Calculated properties

Heusler TaRu<sub>2</sub>Al [Fm-3m] by GGA-PBEsol => softest optical mode frequency at q = 0 (negative if unstable) 176.0 cm-1, average linear CTE at 300 K 5.845 ppm/K, Gruneisen gamma at 300 K 1.752, C<sub>p</sub>(300 K) 91.64 J/(mol K), entropy S at T = 298.15 K 107.44 J/(mol K)
Ba2PbPuS5 [Cmc21] by r2SCAN+rVV10 => E<sub>hull</sub> 69 meV atom⁻¹, crystal binding energy relative to isolated atoms 4.76 eV atom⁻¹, density of states at the Fermi level 0.19 per eV per atom, bare electronic specific heat coefficient γ 4.14 mJ/(mol K²), D<sub>calc</sub> 5.87 g/cc, ΔE<sub>f</sub> with SOC -1.786 eV atom⁻¹
SrGa<sub>2</sub> [Imma] by r²SCAN => E<sub>hull</sub> 49 meV atom⁻¹, crystal binding energy relative to isolated atoms 3.04 eV atom⁻¹, density of states at the Fermi level 0.16 per eV per atom, bare electronic specific heat coefficient γ 1.11 mJ/(mol K²), D<sub>calc</sub> 5.37 g/cc
La<sub>6</sub>NiRu<sub>2</sub> [C2/m] by r²SCAN => E<sub>hull</sub> 41 meV atom⁻¹, crystal binding energy relative to isolated atoms 4.78 eV atom⁻¹, density of states at the Fermi level 0.85 per eV per atom, bare electronic specific heat coefficient γ 18.09 mJ/(mol K²), D<sub>calc</sub> 6.44 g/cc
LuGa3O6 [P2/m] by PET-MAD, harmonic, at constant volume, on a structure that the potential relaxed and DFT didn't => MLIP harmonic C<sub>V</sub>(298 K) 190 J/(mol K)
Mn<sub>3</sub>FeIr<sub>12</sub> [Im-3m] by PBEsol+DMFT => linear specific heat coefficient γ 77.02 mJ/(mol K²)
Mg<sub>4</sub>GaSn<sub>2</sub> [I4/mmm] by r²SCAN => E<sub>hull</sub> 153 meV atom⁻¹, crystal binding energy relative to isolated atoms 2.39 eV atom⁻¹, density of states at the Fermi level 0.25 per eV per atom, bare electronic specific heat coefficient γ 4.06 mJ/(mol K²), D<sub>calc</sub> 4.08 g/cc, ΔE<sub>f</sub> with SOC -0.075 eV atom⁻¹
amorphous titanium hafnium oxide (Hf/(Ti+Hf) = 0.37) by r2SCAN+rVV10 (remark: a learned potential made the glass) => phonon contribution to the entropy at 300 K 2.19 k_B per atom, ZPE 72.5 meV atom⁻¹
HfNi<sub>3</sub>Zn<sub>9</sub> [C2/m] by r²SCAN => E<sub>hull</sub> 20 meV atom⁻¹, crystal binding energy relative to isolated atoms 2.81 eV atom⁻¹, density of states at the Fermi level 0.35 per eV per atom, bare electronic specific heat coefficient γ 10.9 mJ/(mol K²), D<sub>calc</sub> 8.94 g/cc, ΔE<sub>f</sub> with SOC -0.226 eV atom⁻¹
Zr<sub>2</sub>C [P4<sub>2</sub>/mnm] by r²SCAN => E<sub>hull</sub> 70 meV atom⁻¹, crystal binding energy relative to isolated atoms 7.00 eV atom⁻¹, density of states at the Fermi level 0.65 per eV per atom, bare electronic specific heat coefficient γ 4.59 mJ/(mol K²), D<sub>calc</sub> 6.26 g/cc
V3PdN [Pm-3m] by r²SCAN => softest optical mode frequency at q = 0 (negative if unstable) 158.1 cm-1, average linear CTE at 300 K 6.914 ppm/K, Gruneisen gamma at 300 K 1.740, C<sub>p</sub>(300 K) 108.10 J/(mol K), entropy S at T = 298.15 K 130.70 J/(mol K)
chalcostibite-type CuSbSe<sub>2</sub> by r2SCAN+rVV10 => vibrational entropy at 50 K 28.4 J/(mol K), vibrational entropy at 100 K 69.2 J/(mol K), vibrational entropy at 200 K 127.6 J/(mol K), vibrational entropy at 298 K 165.2 J/(mol K), vibrational entropy at 600 K 233.6 J/(mol K), vibrational entropy at 1000 K 284.4 J/(mol K); vs experiment: standard entropy = 173 J/(mol K) (at 298 K, from electromotive force measurements)